First-principles data

| crystal | space group | case | method | result | observed |
|---|---|---|---|---|---|
| MoMn2B4 | Immm, no. 71 | - | r²SCAN | largest atomic moment 2.21 μB; magnetisation 0.83 T; size of the spin polarisation at Fermi level 23 %; lead of parallel spins over the best other order 13 meV per magnetic atom | - |
| Y4SnGeC | Cmcm, no. 63 | - | r²SCAN | computed band gap 0.00 eV | - |
| niobium oxide triiodide | C2, no. 5 | temp. 300 K | r²SCAN+rVV10 | median free path (heat carriers) 9.7 nm; median speed (heat carriers) 2.4 km/s; median lifetime (heat carriers) 5.3 ps | - |
| defect chalcopyrite zinc gallium telluride | - | free carriers (electrons) | HSE06 with spin–orbit coupling | highest power factor over relaxation time (300 K) 10 ×10¹⁰ W/(m K² s); highest power factor over relaxation time (600 K) 35 ×10¹⁰ W/(m K² s); highest power factor over relaxation time (900 K) 64 ×10¹⁰ W/(m K² s) | - |
| wurtzite beryllium selenide | P63mc, no. 186 | O on the Se site | r²SCAN with HSE06 band edges | zero phonon line (hole capture at charge -2) 2.94 eV; relaxation energy (hole capture at charge -2) 1.05 eV; emission peak if radiative (hole capture at charge -2) 1.89 eV; emission width at 300 K (hole capture at charge -2) 0.62 eV | - |
| HgIn2Se4 | I-4 | on the r2SCAN+rVV10 structure | HSE | computed band gap 1.42 eV | band gap = 1.58 eV (experimental column of Table 2) |
| MgBe3Ge4P8 | C2, no. 5 | (001) plane strained biaxially by -1.5% | GGA-PBEsol | volume 18.0 Å³ per atom | - |
| monoclinic lanthanum orthophosphate | - | neutral missing O atom (site 3 of 4), 24 atoms per supercell | r²SCANh | computed widest gap near the Fermi level 4.771 eV; computed gap between filled and empty levels 4.771 eV | undoped LaPO4 (P21/c): optical gap = 8.0 eV (host exciton creation energy near 10 K) |